Simulation summary

When Tl3La2AcTe6 in C2/m, No. 12 is calculated with DFT (r2SCAN), the bandgap (r2SCAN, SOC not included) is 1.33 eV.

When Ca2Y2O5 in I4/mmm is calculated with DFT (r2SCAN), the formation energy from the elements is -3.3 eV atom⁻¹.

When BaVSeS2 in Amm2 is calculated with DFT (r2SCAN), the net spin moment is 0.2 μB per atom.

When MnTaVO6 in P-31c, No. 163 is calculated with r²SCAN with spin–orbit coupling, the orbital magnetic moment of manganese with spins along c is -0.004 μ_B.

When Zr4P2Se3S in Pm, No. 6 (uniaxial strain ε = -0.75% along [100]) is calculated with r²SCAN+D3(BJ) (remark: without LO-TO splitting), the highest optical phonon frequency at Γ is 384 cm-1.

When EuSnI4 in C2/m, No. 12 is calculated with r²SCAN+rVV10, the electron band mass is 0.47 m0.

When Li substituting for Ca (LiCa) in Ca6Sb2AsP in P2_1/c, No. 14 (Wyckoff 4e, x = 0.37, y = 0.05, z = 0.25) is calculated with r²SCAN+rVV10 with HSE06 band edges (remark: further charges may be stable), the (-/0) CTL above the VBM is 0.30 eV and the (-/0) CTL below the CBM is 1.39 eV.

When HfZrO4(001) (P2_1) [ferroelectric hafnia (100)]/Ca3VN3(100) (Cmcm) is calculated with r²SCAN+rVV10 with HSE06 band edges, the hole barrier from HfZrO4 into Ca3VN3 is -4.42 eV and the electron barrier from Ca3VN3 into HfZrO4 is -0.61 eV.

We ran r²SCAN+rVV10 on vanadium disulfide in P6_3mc, No. 186 and found that its solar absorptance αs (opaque) is 57 %, its luminous transmittance T_lum for a 10 nm thin film is 38 %, its spectral width of the hyperbolic regime is 0.00 eV and its mean imaginary dielectric constant ε₂ due to interband transitions at wavelengths of 800 to 2500 nm is 22.

When conduction electrons in paradamite (Zn2(AsO4)(OH)) is calculated with HSE06 with spin–orbit coupling, the Seebeck coefficient at 600 K and a carrier concentration of 1e+18 cm⁻³ is -456 μV K⁻¹, the Seebeck coefficient at 600 K and a carrier concentration of 1e+19 cm⁻³ is -262 μV K⁻¹ and the Seebeck coefficient at 600 K and a carrier concentration of 1e+20 cm⁻³ is -98 μV K⁻¹.

When PrPt in Cmcm, No. 63 is calculated with DFT (r2SCAN), the G-modulus is 29.9 GPa, the modulus of elasticity in tension is 81.4 GPa, the Poisson's coefficient ν is 0.36, the crystal density is 11.3 g/cm3, the modulus of hydrostatic compression is 96.5 GPa and the universal anisotropy index A^U is 0.34.

We ran DFT (LDA) on Rh3Cu2 in R-3m (remark: doubtful: it includes the strain energy of another functional's geometry) and found that its formation energy from the elements is 0.1 eV atom⁻¹.

We ran r²SCAN+rVV10 on PtSbS4 in C2/m, No. 12 and found that its C11 is 35.0 GPa, its C12 is 15.9 GPa, its C13 is 27.1 GPa, its C22 is 141 GPa, its C23 is 48.0 GPa and its C33 is 82.8 GPa.

When SnBr4 in C2/c (at 8 GPa) is calculated with rVV10, the volume is 26 Å^3/atom. When SnBr4 (P21/c) at ambient pressure is measured, the volume is 38.96 Å³/atom (diffraction).

We ran DFT (r2SCAN) on Hf4InC2As in P-6m2, No. 187 and found that its volume is 17 Å^3/atom.

We ran DFT (r2SCAN) on Y3IrZn3 in C2/m, No. 12 and found that its ratio of absorption cross-section to particle volume for a small sphere suspended in water at wavelengths of 400 to 700 nm is 22 μm²/μm³ and its ratio of absorption cross-section to particle volume for a small sphere suspended in water at wavelengths of 700 to 1350 nm is 6.4 μm²/μm³.

When Pd substituting for Zr (PdZr) in ZrNi2Si2 in I4/mmm, No. 139 (1 in every 5 substituted) is calculated with BLYP (remark: doubtful: it includes the strain energy of another functional's geometry), the substitution energy E_sub is 2.6 eV.

When selenium trioxide in P6_322, No. 182 is calculated with hybrid DFT (HSE06), the calculated band gap is 0.3 eV.

We ran G₀W₀@r²SCAN on HfZrO4 in Pmma (start: r²SCAN, carriers: holes) and found that its mh* (G0W0, lightest direction) is 1.83 m0 and its one-shot GW effective mass of holes in the heaviest direction is 2.37 m0.

We ran r²SCAN with spin–orbit coupling on conduction electrons in cubic Zn2Ti3O8 and found that its (PF/τ)_max (300 K) is 3.6 ×10¹⁰ W/(m K² s) and its (PF/τ)_max (600 K) is 8.5 ×10¹⁰ W/(m K² s).

We ran HSE06 with spin–orbit coupling on electrons in Ba2SrMoO6 in I4/m and found that its Seebeck coefficient at room temperature and a carrier concentration of 1e+18 cm⁻³ is -559 μV K⁻¹, its Seebeck coefficient at room temperature and a carrier concentration of 1e+19 cm⁻³ is -362 μV K⁻¹, its Seebeck coefficient at room temperature and a carrier concentration of 1e+20 cm⁻³ is -179 μV K⁻¹ and its Seebeck coefficient at room temperature and a carrier concentration of 1e+21 cm⁻³ is -62 μV K⁻¹.

When a random alloy of Hf0.75Nb0.25O2 in P21/c is calculated with DFT (r2SCAN), the mean nearest-neighbour Hf–O distance is 2.14 Å and the mean nearest-neighbour Nb–O distance is 2.13 Å.

When ThRhSn in P-62m is calculated with DFT (r2SCAN), the crystal density is 11.12 g/cm3, the decomposition energy ΔEd (compound minus competing phases) is -114 meV/atom, the E_coh per atom is 5.83 eV atom⁻¹ and the DOS at EF is 0.22 per eV per atom.

When GeSeS in I2_12_12_1, No. 24 is calculated with r²SCANh, the net spin moment is 0.0 μB per atom.

When Sc2Ru2In in Immm, No. 71 is calculated with DFT (r2SCAN), the Sc 3d projected DOS at the Fermi level (states/eV per Sc atom) is 0.34, the Ru 4d projected DOS at the Fermi level (states/eV per Ru atom) is 0.51, the In 5s projected DOS at the Fermi level (states/eV per In atom) is 0.041 and the In 5p projected DOS at the Fermi level (states/eV per In atom) is 0.33.

We ran DFT (r2SCAN) on BaPd5In2 in Immm, No. 71 and found that its ratio of absorption cross-section to particle volume for a small sphere suspended in water at wavelengths of 400 to 700 nm is 18 μm²/μm³ and its ratio of absorption cross-section to particle volume for a small sphere suspended in water at wavelengths of 700 to 1350 nm is 5.7 μm²/μm³.

We ran r²SCAN and r²SCAN+rVV10 on C16H10CdCl2N10S2 in P-1 and found that its static relative permittivity is 4.

We ran DFT (r2SCAN) on Ba3Au3Al in C2/m and found that its formation energy from the elements is -0.7 eV atom⁻¹.

When MgPSe2S in C2/m is calculated with hybrid DFT (HSE06), the calculated band gap is 3.1 eV.

We ran r²SCAN+rVV10 shifted to the HSE06 gap on GaPTeSe3 in P1, No. 1 and found that its long-wavelength refractive index is 2.77, its electronic dielectric constant is 7.65, its n(589 nm) is 3.12, its optical anisotropy Δn in the long-wavelength limit is 0.132, its optical birefringence at 589 nm is 0.188 and its E_onset (direct absorption, α = 1/μm) is 2.36 eV.

When CdGa4Sb4S in R3m, No. 160 is calculated with HSE06 with spin–orbit coupling, the S (undoped, τ ∝ 1/DOS, 300 K) is -834 μV K⁻¹, the S (undoped, τ ∝ 1/DOS, 600 K) is -432 μV K⁻¹ and the S (undoped, τ ∝ 1/DOS, 900 K) is -292 μV K⁻¹.

When Ni2SbTe2 in P63/mmc is calculated with PBEsol with spin–orbit coupling, the Tc with μ* = 0.10 is 0.00 K and the Tc with μ* = 0.16 is 0.00 K.